## Tl2CdCoF6 (space group #10)
r2SCAN+U shifted to the HSE06 gap results
refractive index at long wavelengths: 1.80
electronic permittivity: 3.22
refractive index at 589 nm: 1.83
birefringence at long wavelengths: 0.003
birefringence at 589 nm: 0.003
Abbe number: 33

## Ru3RhAl4 (space group #65)
DFT-PBEsol results
bulk modulus: 218 GPa

## Be2Zn3SSe4 (100) (space group #119), 7.6 Å film
DFT (r2SCAN) results
surface ionization energy: 5.87 eV

## SrPbO2 (space group #26)
rVV10 results
remark: doubtful: the cell and its end members may not have kept one structure
energy of mixing from PbO and SrO in the Pbcm structure: 4.072 meV/atom

## FeRuIr2 (space group #123), 193Ir Mössbauer spectrum
DFT (r2SCAN) results
isomer shift against Ir metal (Ir): 0.67 mm/s

## ordered Ba1.5Ca0.5Si (space group #72)
DFT (r2SCAN) results
rms displacement at 298 K (Ba, a): 0.148 Å
rms displacement at 298 K (Ba, b): 0.128 Å
rms displacement at 298 K (Ba, c): 0.161 Å
rms displacement at 298 K (Ca, a): 0.120 Å
rms displacement at 298 K (Ca, b): 0.122 Å
rms displacement at 298 K (Ca, c): 0.113 Å

## chalcopyrite lithium indium ditelluride (110)
the study of adsorption in HSE06 (starting from r2SCAN's structures) results
adsorption energy of O by HSE06: 1.49 eV

## ScPd6Sb (space group #123)
DFT (r2SCAN) results
resistivity at 300 K: 35.0 μΩ cm

## SnVS3 (space group Pnma)
r2SCAN+rVV10 results
states at the Fermi level: 0.40 per eV per atom

## ordered In0.2Al0.8Sb (space group #44)
r2SCAN+rVV10 results
formation energy: -0.23 eV/atom

## PdGeO4 (space group #12), chromium on the palladium site (CrPd), in equilibrium with the phases into which the crystal would decompose
r2SCAN+rVV10 with HSE06 band edges results
formation energy with Fermi level at valence band top (charge +2): -0.01 eV
formation energy with Fermi level at valence band top (charge +1): 0.21 eV
formation energy with Fermi level at valence band top (charge 0): 1.00 eV
formation energy with Fermi level at valence band top (charge -1): 3.08 eV

## Ti2CoAl2 (space group I4mm), neutral Al vacancy (4-fold site), 25-atom cell, from the pure elements
r2SCAN+rVV10 results
formation energy: 3.49 eV

## LaCuPb (space group P63mc), +1.5% biaxial strain in the (10-10) plane
hybrid DFT (HSE06) results
theoretical band gap: 0.00 eV

## 3R-LaCuO2
MACE-MPA-0 (machine-learned potential) results
volume: 18.4 Å³/atom
measured: volume 18.10 Å³/atom (diffraction)

## Ca4GeS5 (space group #79)
DFT (r2SCAN) results
remark: signs depend on the cell's orientation
electrons' part of the Pockels coefficient (r33): -2.56 pm/V
electrons' part of the Pockels coefficient (r51): -0.64 pm/V
electrons' part of the Pockels coefficient (r41): 0.00 pm/V
electrons' part of the Pockels coefficient (r13): -0.63 pm/V

## trisodium arsenide (Na3As) (space group #194), nitrogen on the arsenic site (NAs)
r2SCAN with HSE06 band edges results
remark: further charges may be stable
unpaired electrons (charge +1): 1
unpaired electrons (charge 0): 0.00

## RbZn13 (space group #226)
DFT (r2SCAN) results
bulk modulus: 75 GPa

## LaAuGa6 (space group P4/mmm), at 20 GPa
HSE12s results
remark: without LO-TO splitting
highest zone-center phonon: 326 cm-1

## La5Sn3 (space group #193)
DFT (r2SCAN) results
rms displacement along one axis at 298 K (La): 0.113 Å
rms displacement along one axis at 298 K (Sn): 0.104 Å

## Ta2MnCo (space group #225)
DFT (r2SCAN) results
unscreened plasma energy of free electrons: 3.90 eV
lowest plasmon: 20.77 eV
sunlight absorbed by an opaque piece: 46 %
daylight through a 10 nm film: 17 %
mean interband ε2 from 800 to 2500 nm: 30

## KAmMo2O8 (space group #15)
DFT (r2SCAN) results
magnetic moment: 0.00 μB/atom

## Sc6GaBi2 (space group P-62m)
DFT (r2SCAN) results
colour CIELAB (L*): 71
colour CIELAB (a*): 8
colour CIELAB (b*): 4
colour CIELAB (C*): 9

## BaPd(SO4)2 (space group #12)
r2SCAN + spin-orbit coupling results
remark: The undoped crystal's own electrons and holes change the coefficient by 10 μV/K or more up to 10¹⁸ per cm³ at 900 K, and the second set's often at heavier doping and lower temperature too. Those values hang on the gap, and on giving electrons and holes the same relaxation time. r2SCAN usually makes a gap too narrow. HSE06 gives these bands a gap of 3.32 eV; The holes are so heavy that they may hop rather than move in bands, which the calculation assumes
undoped Seebeck coefficient with scattering by density of states (900 K): -735 μV/K

## La2Pt4AuP3 (space group P-4m2)
DFT (r2SCAN) results
interband ε2 (0.5 eV): 58
interband ε2 (0.75 eV): 27
interband ε2 (1 eV): 22
interband ε2 (1.25 eV): 19
interband ε2 (1.5 eV): 13
interband ε2 (2 eV): 16

## cadmium(II) telluride (CdTe), Cd 3d5/2 core level
hybrid DFT (HSE06) results
binding energy from the valence band top: 402.15 eV

## SrPtZn (space group #62)
DFT (r2SCAN) results
wavelength (dip in reflectance): 420 nm
reflectance (dip in reflectance): 44 %

## YIr4Ge6 (space group #121)
DFT (r2SCAN) results
elastic constant (C11): 291 GPa
elastic constant (C12): 98.3 GPa
elastic constant (C13): 106 GPa
elastic constant (C33): 311 GPa
elastic constant (C44): 80.0 GPa
elastic constant (C66): 34.8 GPa

## calcite-type gallium orthoborate (space group #167)
DFT (r2SCAN) results
bulk modulus: 215 GPa

## LiTlPdF6 (space group #102)
DFT (r2SCAN) results
energy above hull: 35 meV/atom
cohesive energy: 3.50 eV/atom
density: 5.95 g/cm³
formation energy with spin-orbit coupling: -2.040 eV/atom

## Cu2CdGeSe3S (space group #8), holmium on the cadmium site (HoCd), in the growth that favours it most
r2SCAN with HSE06 band edges results
formation energy with Fermi level at valence band top (charge +1): 0.79 eV
formation energy with Fermi level at valence band top (charge 0): 1.80 eV
formation energy with Fermi level at valence band top (charge -1): 3.44 eV

## O3-NaRhO2
DFT (r2SCAN) results
highest polar longitudinal frequency: 621 cm-1

## CaPdS2O (space group #63)
MACE-MPA-0 (machine-learned potential) results
volume: 17.7 Å³/atom